According to DFT (r2SCAN), Sc5Ga2Sb2 [Cmce, #64] has a cell volume per atom of 22.2 Å³/atom.

At the DFT (PBEsol) level, KBiZr2O6 [P4mm, #99] shows a cell volume per atom of 14.4 Å³/atom.

According to r2SCAN+rVV10, V6CN2 [P312, #149] has a cell volume per atom of 10.4 Å³/atom.

According to hybrid DFT (HSE06), MgIn2SnN4 [I-42m, #121] has a cell volume per atom of 14.7 Å³/atom.

At the DFT (r2SCAN) level, C13H11Br2N2Sb [Cm, #8] ((001) in-plane biaxial strain of +2%) shows a cell volume per atom of 13.3 Å³/atom. Experimentally, unstrained C13H11Br2N2Sb (Cm) has a volume of 12.23 Å³/atom (120 K, diffraction).

At the DFT (LDA) level, Sr4PtBO3N [P4/nmm, #129] shows a cell volume per atom of 15.6 Å³/atom.

According to r2SCAN+rVV10, HgCd2Te3 [Cmc21] has a cell volume per atom of 34.7 Å³/atom.

At the DFT (r2SCAN) level, PrFe4Sb12 [Im-3, #204] shows a cell volume per atom of 22.8 Å³/atom.

According to DFT (PBEsol), D022 ZrAl3 [I4/mmm] has a cell volume per atom of 17.3 Å³/atom.

According to MACE-MPA-0 (machine-learned potential), Ba2HfPtO6 [Fm-3m] has a cell volume per atom of 14.1 Å³/atom.

At the DFT (r2SCAN) level, Ga3C [P-3m1] shows a cell volume per atom of 16.3 Å³/atom.

At the DFT (PBEsol) level, In7Zr10N15 [P-3m1, #164] shows a cell volume per atom of 15.1 Å³/atom.

According to PET-OMat-S (machine-learned potential), Fe6Co2PdPtNi2 [Cm] has a cell volume per atom of 12.2 Å³/atom.

At the optB88-vdW+U level, L21 GdPd2In shows a cell volume per atom of 20.0 Å³/atom. In the lab, it shows a volume of 19.27 Å³/atom (diffraction).

At the N12 level, In5AlAs3Bi3 [P3m1, #156] (-3% strain applied along the [11-20] axis) shows a cell volume per atom of 31.9 Å³/atom.

According to r2SCAN+D3(BJ), orthorhombic Sb2Se3 (-1% strain applied along the [001] axis) has a cell volume per atom of 27.6 Å³/atom. Measurements on unstrained Sb2Se3 (Pnma) find a volume of 26.92 Å³/atom (diffraction).

According to DFT (r2SCAN), BaMn2AsN2 [P-1] has a cell volume per atom of 19.6 Å³/atom.

According to DFT (r2SCAN), Y2ZrGa2 [P4/mbm, #127] has a cell volume per atom of 23.6 Å³/atom.

At the DFT (r2SCAN) level, Sc3In2Al2N7 [R-3m, #166] shows a cell volume per atom of 10.8 Å³/atom.

At the DFT (PBEsol) level, LiAgIn2SeS3 [P1, #1] shows a cell volume per atom of 23.9 Å³/atom.

At the HSE06+D3 level, skutterudite CoAs3 [Im-3, #204] shows a cell volume per atom of 16.3 Å³/atom. In experiments on it, the volume is 17.20 Å³/atom (diffraction).

According to DFT (r2SCAN), GaPSSe3 [P1, #1] has a cell volume per atom of 25.8 Å³/atom.

According to hybrid DFT (HSE06), CoF2 [P42/mnm] has a cell volume per atom of 11.8 Å³/atom. Experimentally, it has a volume of 11.68 Å³/atom (293 K, diffraction).

At the DFT (r2SCAN) level, half-Heusler MgNiSb [F-43m, #216] shows a cell volume per atom of 18.3 Å³/atom.